crystal, space group, case, method, remark, result, measured
Ca4NpN4, C2/m, -, HSE, -, calculated lowest direct bandgap 1.15 eV, -
Hg3USe2F6, C2/m, -, HSE, -, calculated lowest direct bandgap 0.95 eV, -
olivine Tm2ZnS4, -, r2SCAN-optimized structure, B3LYP, 4f levels left out, calculated lowest direct bandgap 3.76 eV, band gap 3.6 eV (olivine type)
defect chalcopyrite CoGa2S4, -, -, GW (G0W0@r2SCAN), -, calculated lowest direct bandgap 2.65 eV; calculated Eg^SOC 2.45 eV; Z factor at the valence band edge 0.68; quasiparticle weight at the conduction band minimum 0.67, -
Ba2ZrTiO6, Fm-3m, -, HSE, -, calculated lowest direct bandgap 3.87 eV; calculated Eg^SOC 3.85 eV, "Ba2ZrTiO6 (alloy, Pm-3m): band gap 3.3 eV (diffuse reflectance)"
CuCoPdO4, Imma, -, r2SCAN+U, -, calculated lowest direct bandgap 0.98 eV, -
La2WO6, Ccce, -, HSE, -, calculated lowest direct bandgap 4.72 eV; calculated Eg^SOC 4.56 eV, -
Sr4Fe3O10, P-1, -, r2SCAN+U, -, calculated lowest direct bandgap 0.27 eV, -
PbIr4S8, C2, -, HSE, -, calculated lowest direct bandgap 1.19 eV; calculated Eg^SOC 0.40 eV; calculated minimum direct band gap with spin-orbit coupling 1.04 eV, -
HgSc2O4, Fd-3m, -, r2SCANh, -, calculated lowest direct bandgap 2.73 eV; calculated Eg^SOC 2.66 eV; ρ 6.35 g/cm³; energy above the convex hull of competing phases 41 meV atom⁻¹, -
Na2BeO2, P2_1/c, -, HSE, -, calculated lowest direct bandgap 4.54 eV, -
KGdTe2, R-3m, -, r2SCAN+rVV10, -, calculated lowest direct bandgap 1.61 eV; calculated Eg^SOC 1.35 eV, -